At the r2SCAN meta-GGA level, Mg4Ir3Zn (I4/mmm) shows a ΔE_f of -0.33 eV/atom.
According to HSE06 hybrid DFT, In2IrLa (Cmcm, #63) has a ΔE_f of -0.71 eV/atom.
According to DFT (PBEsol), Al2Ta (Fddd, #70) has a ΔE_f of -0.07 eV/atom.
At the r²SCAN+rVV10 level, Ca8Sb5Te (I-4, #82) shows a ΔE_f of -1.31 eV/atom.
According to r2SCAN meta-GGA, RbGaHf2O6 (P4/mmm) has a ΔE_f of -2.93 eV/atom.
According to DFT-LDA, Mo2SnS4Te2 (Cm, #8) (remark: doubtful: it includes the strain energy of another functional's geometry) has a ΔE_f of -0.53 eV/atom.
At the r2SCAN meta-GGA level, PdHgRbF6 (C2, #5) shows a ΔE_f of -1.87 eV/atom.
At the r2SCAN meta-GGA level, ordered Ga0.125Al0.875N (Cm, #8) shows a ΔE_f of -1.51 eV/atom.
At the r2SCAN meta-GGA level, hexagonal Laves phase Os2La shows a ΔE_f of -0.06 eV/atom.
At the r2SCAN meta-GGA level, Ni3MgSc2 (P4/mmm, #123) shows a ΔE_f of -0.35 eV/atom.
At the WC level, SnZnAu2S3Te (Cm, #8) shows a ΔE_f of -0.15 eV/atom.
According to r2SCAN meta-GGA, Au5Ca6P (Immm, #71) has a ΔE_f of -0.90 eV/atom.
At the r2SCAN meta-GGA level, ZnRhRuY2 (Imm2, #44) shows a ΔE_f of -0.58 eV/atom.
According to r2SCAN meta-GGA, PtSi (I4/mcm, #140) has a ΔE_f of -0.60 eV/atom. When PtSi (Pnma) is measured, the formation enthalpy is -120 kJ/mol (298.15 K).
At the SG4 level, La4RuAu (C2/c) (remark: doubtful: it includes the strain energy of another functional's geometry) shows a ΔE_f of -0.35 eV/atom.
At the r2SCAN meta-GGA level, InAg4Mg5 (P4/mmm, #123) shows a ΔE_f of -0.19 eV/atom.
According to rSCAN, Y2MgAl (P4/mmm) has a ΔE_f of -0.33 eV/atom.
At the r²SCAN+rVV10 level, a configurationally random alloy of Ag0.125Cu0.875InSe2 (I-42d, #122) shows a ΔE_f of -0.53 eV/atom.
At the revTPSS level, BaV2O5(SeO3) (Pnma) shows a ΔE_f of -2.12 eV/atom.
According to r²SCAN+rVV10, CaTlRbBr4 (I4mm, #107) has a ΔE_f of -1.79 eV/atom.
According to r²SCAN+U, B-phase VO2 has a ΔE_f of -2.46 eV/atom. Experimentally, VO2 (α) has a formation enthalpy of -715.5 kJ/mol (298 K).
At the r2SCAN meta-GGA level, HgRb2FrF6 (P2_1/c, #14) shows a ΔE_f of -2.29 eV/atom.
At the r²SCAN+rVV10 level, SbAsTe3 (Pnma, #62) shows a ΔE_f of -0.06 eV/atom.
According to PBE+D3, LiN3 (C2/m, #12) has a ΔE_f of -0.18 eV/atom. In experiments on it, the formation enthalpy is 10.8 kJ/mol (298 K).